Calculated properties

Measurements on ScPO4 (I41/amd) find an optical gap of 7.5 eV (powder, exciton peak in VUV luminescence excitation spectrum). DD-RSH-CAM predicts that orthorhombic ScPO₄ (Cmcm) has a calculated band gap of 7.75 eV. HSE06 hybrid DFT predicts that cubic TaCoSi (F4̄3m) has a highest Γ-point phonon frequency of the simulation cell of 384.5 cm^-1. r2SCAN+DMFT at 600 K predicts that triclinic Nb₄VO₁₂ (P1) has a proportion of states on the magnetic ions at the poorer edge of the DMFT band gap, defined as 0 if the gap is absent or set by a broad band of 72 %. When InSbSe3 (α, orthorhombic) is measured, the density is 6.07 g/cm³. r2SCAN+rVV10 gives InSbSe3 (Cmc21) (remark: elastically unstable) a crystal density of 5.88 g/cm^3. r2SCAN+rVV10 gives triclinic C₁₁H₁₅N₅S (P1̄) a 24 component of the elastic stiffness tensor in Voigt notation of 1.9 GPa, a 25 component of the elastic stiffness tensor in Voigt notation of -0.4 GPa, a 26 component of the elastic stiffness tensor in Voigt notation of -0.4 GPa, a 34 component of the elastic stiffness tensor in Voigt notation of 0.1 GPa, a 35 component of the elastic stiffness tensor in Voigt notation of -1.2 GPa and a 36 component of the elastic stiffness tensor in Voigt notation of 0.8 GPa. r2SCAN meta-GGA gives Cu2CdSnTe4 (I-42m) (-0.8% uniaxial strain along [001]) an E(ε) − E(0) of 0.228 meV per atom and a uniaxial tensile stress (negative in compression) of -0.294 GPa. HSE06 hybrid DFT predicts that tetragonal Sr₂Ag₂Pd₂ZnGe₃ (P4̄m2) (1/1 superlattice) has an average DOS within approximately ±0.4 eV of the Fermi level of 0.374 states/eV per atom. HSE06 hybrid DFT gives C on O's site next to F on O's site in alpha-quartz SiO2 (P3221) (remark: the host may rearrange around C_O–F_O(+3); C_O–F_O(+3) may not be converged; shallow levels aren't counted) a highest charge state in which the defect is stable of 3 e. r2SCAN+rVV10 predicts that C9H6O7Sr (P-1) has an electric field gradient (EFG) V_zz at strontium nuclei of 6.31 ×10²¹ V/m², a strontium electric field gradient (EFG) asymmetry parameter of 0.17, a magnitude of e²qQ/h at the Sr site of 46.5 MHz and a highest zero-field quadrupole resonance frequency of the Sr nuclei of 7.74 MHz. r2SCAN+rVV10 with HSE06 band edges predicts that F on S's site in orthorhombic GeS (Pnma) has a zero-phonon line for hole capture in charge state -1 of 0.91 eV, a relaxation energy for hole capture in charge state -1 of 0.40 eV, an average phonon energy for hole capture in charge state -1 of 19 meV, a lower bound on the HR factor for hole capture at charge -1 of 20.7, a classical barrier ΔE_b for non-radiative hole capture in the -1 charge state of 0.16 eV and a luminescence band maximum for radiative capture of a hole by the defect with charge -1 of 0.51 eV. r2SCAN+U gives monoclinic LiCu(SO₄)F (C2/c) a total magnetic moment per atom of 0.00 μB/atom. OFR2 predicts that Ir2Cu2Pd (C2/m) has a volume per atom of 13.3 Å³/atom. Measurements on ScN (Fm-3m) find an electronic permittivity of 8.3 (film, spectroscopic ellipsometry). r2SCAN meta-GGA predicts that rock-salt ScN has a dE_g/dT at room temperature of 0.24 meV/K, a band gap ZPR of -17 meV, a vibrational correction to the energy gap at room temperature including zero-point motion of 24 meV, an E_g(300 K) − E_g(0 K) of 41 meV and an average ion-clamped dielectric constant of 10.20. HSE06 hybrid DFT predicts that Ba4Bi3CuO12 (Im-3m) has a calculated band gap of 0.00 eV. Experimentally, unstrained GaSb (zinc blende, F-43m) has a band gap of 0.72 eV (300 K, optical absorption). r2SCAN meta-GGA gives zinc-blende GaSb (biaxial ε_∥ = +1%, (001) plane) a calculated minimum direct band gap of 0.254 eV. r2SCAN+rVV10 gives triclinic Na₃Fe(NH₃)(CN)₅·7H₂O (P1̄) an energy above hull (E_hull) of 111 meV per atom, an atomisation energy per atom of 4.19 eV/atom and a crystal density of 1.76 g/cm^3. r2SCAN+rVV10 predicts that tetragonal BaMgRuP (P4/nmm) has a width of the energy range where the principal components of Re ε differ in sign of 0.00 eV and an average interband ε₂ between 800 and 2500 nm of 21. r2SCAN+rVV10 predicts that hexagonal CaCuBi (P6₃/mmc) has a formation enthalpy of -0.57 eV/atom. When GeI2 (P-6m2) is measured, the volume is 32.94 Å³/atom (diffraction). r2SCAN+rVV10 predicts that hexagonal GeI₂ (P6₃/m) has a volume per atom of 54.7 Å³/atom. r2SCAN with spin–orbit coupling predicts that rhombohedral NbCo₄Ga₃ (R3̄m) has a magnetization due to electron spin of 0.31 T. Experiment gives NiCO3 (calcite type, R-3c) a density of 4.39 g/cm³. r2SCAN+U predicts that NiCO3 (Pnma) has an energy above hull (E_hull) of 56 meV per atom and a crystal density of 4.22 g/cm^3. r2SCAN meta-GGA predicts that monoclinic TlFe₃Te₃ (P2₁/m) has a PDOS(E_F) of thallium 6s orbitals per eV per atom of Tl of 0.056, a PDOS(E_F) of thallium 6p orbitals per eV per atom of Tl of 0.16, a PDOS(E_F) of iron 3d orbitals per eV per atom of Fe of 0.58, a PDOS(E_F) of tellurium 5s orbitals per eV per atom of Te of 0.010 and a PDOS(E_F) of tellurium 5p orbitals per eV per atom of Te of 0.85. HSE06 with spin–orbit coupling predicts that n-type conduction in triclinic C₁₀H₁₂CdN₄O₄ (P1̄) has a thermoelectric power at 900 K and a carrier density of 1e+18 cm⁻³ of -736 uV/K, a thermoelectric power at 900 K and a carrier density of 1e+19 cm⁻³ of -538 uV/K, a thermoelectric power at 900 K and a carrier density of 1e+20 cm⁻³ of -339 uV/K and a thermoelectric power at 900 K and a carrier density of 1e+21 cm⁻³ of -138 uV/K. r2SCAN+rVV10 gives orthorhombic La₂AuSb (Cmcm) an unscreened Drude plasma energy of 2.68 eV, a minimum unscreened ħω_p over polarizations of 1.22 eV, a lowest plasmon excitation energy of 11.29 eV, a solar absorptance α_s (opaque) of 55 %, a visible light transmittance of a 10 nm film of 37 % and a width of the energy range where the principal components of Re ε differ in sign of 0.00 eV. rVV10 gives monoclinic C₇H₈N₄Te (P2₁) (at 3 gigapascals) a harmonic average of the effective mass of holes over crystal directions of 1.619 m0. r2SCAN meta-GGA predicts that the (101) surface of Fe4Pt (I4/m) (ending in Fe over Fe and Pt) has a surface energy γ of 2.31 J/m^2. r2SCAN meta-GGA predicts that cubic BaCoGa₃ (Pm3̄m) has a total magnetic moment per atom of 0.00 μB/atom. r2SCAN meta-GGA predicts that WPd12Ga3 (P4/mmm) has an average interband ε₂ between 800 and 2500 nm of 46. r2SCAN+rVV10 gives trigonal BaMg₅Bi₄ (P3̄m1) a largest phonon frequency in the Brillouin zone of 269 cm^-1, a zone-center wavenumber ν_LO of the highest longitudinal mode of 242 cm^-1, an average phonon frequency of 129 cm^-1, a Debye temperature from the first moment of the phonon density of states of 248 K, a maximum phonon gap width Δω_max of 0 cm^-1 and a zero-point vibrational energy (ZPVE) of 24.1 meV per atom. MS2 predicts that Sn2P2TeSe (Imm2) has a calculated band gap of 0.00 eV. r2SCAN meta-GGA gives monoclinic SrLaMnN₄ (P2₁/m) a static dielectric constant of 18.3. HSE06 hybrid DFT predicts that monoclinic Cs₃La₂NpSe₆ (C2/m) has a calculated band gap of 2.09 eV.